DFT results

Crystal & Symmetry & System & Method & Remark & Result & lab value \\
\hline
Sr$_{6}$CaHf(BO$_{3}$)$_{6}$ & R$\bar{3}$, No. 148 & V$_{B}$ & r²SCAN with HSE06 band edges & further charges may be stable & ε(+2/+1) − E$_{v}$ 0.70 eV; E$_{c}$ − ε(+2/+1) 5.77 eV; ε(+1/0) − E$_{v}$ 1.71 eV; E$_{c}$ − ε(+1/0) 4.75 eV; ε(0/-1) − E$_{v}$ 2.40 eV; E$_{c}$ − ε(0/-1) 4.07 eV & - \\
Y2PtGe & P21/m & - & DFT-r2SCAN & - & V$_{zz}$ at the Ge nucleus -2.29 ×10²¹ V/m²; EFG asymmetry parameter η at the Ge site 0.95; size of the Ge NMR quadrupolar coupling C$_{Q}$ 10.9 MHz; highest Ge NQR frequency 1.67 MHz & - \\
Ta$_{2}$Se & P4/nmm, No. 129 & - & SevenNet-l3i5 (machine-learned potential) & doubtful: it includes the strain energy of another functional's geometry & E$_{form}$ -0.43 eV atom⁻¹ & - \\
sapphire (aluminum(III) oxide) & - & C$_{Al}$–Ti$_{Al}$ pair & DFT-r2SCAN & C_Al–Ti_Al(0) has rearranged away from the named sites & binding energy (> 0 is attractive) for (C$_{Al}$–Ti$_{Al}$) (q = 0) from C$_{Al}$ (q = 0) + Ti$_{Al}$ (q = 0) 1.59 eV & - \\
amorphous Al$_{0.61}$Si$_{0.34}$B$_{0.05}$O$_{0.8}$N$_{0.58}$ & - & - & r²SCAN with HSE06's shift & a learned potential made the glass & computed band gap energy by the Tauc method 5.192 eV; optical constant n at 633 nm 1.809 & - \\
silicon(IV) oxide (SiO$_{2}$) & P6$_{3}$22, No. 182 & - & DFT-r2SCAN & - & computed minimum direct energy gap 6.22 eV & SiO2 (P42/mnm): optical gap = 8.75 eV (single crystal, 290 K, optical absorption threshold) \\
Sr$_{4}$YS$_{5}$ & I4/m, No. 87 & - & r²SCAN+rVV10 & - & mean Bader charge on strontium atoms 1.46 e; mean Bader charge on yttrium atoms 1.92 e; mean Bader charge on sulfur atoms -1.56 e & - \\
RbTbZnTe$_{3}$ & Cmcm, No. 63 & - & r²SCAN+rVV10 & - & size of the Zn NMR quadrupolar coupling C$_{Q}$ 8.05 MHz; highest Zn NQR frequency 2.28 MHz & - \\
Ca$_{4}$P$_{2}$O & I4/mmm, No. 139 & - & GW (G0W0 from r²SCAN) & - & computed minimum direct energy gap 2.89 eV; Z factor at the valence band edge 0.76; Z(CBM) 0.79 & - \\
Cu(111)–BaF$_{2}$(111) (fluorite structure) interface & - & - & r²SCAN+rVV10 & this method failed a lab check: a work of adhesion's change between two substrates & separation work 0.47 J/m^2; adhesion work (no more than twice the surface energy of the metal) 0.47 J/m^2; wetting angle 138 deg & - \\
pyrope garnet Mg$_{3}$Al$_{2}$Si$_{3}$O$_{12}$ & - & F$_{O}$ & r²SCAN with HSE06 band edges & - & ε(+1/-1) − E$_{v}$ 5.65 eV; E$_{c}$ − ε(+1/-1) 1.40 eV & - \\
Y$_{7}$SbSe$_{5}$ & Cmcm, No. 63 & - & r²SCAN+rVV10 & - & E$_{form}$ -1.80 eV atom⁻¹ & - \\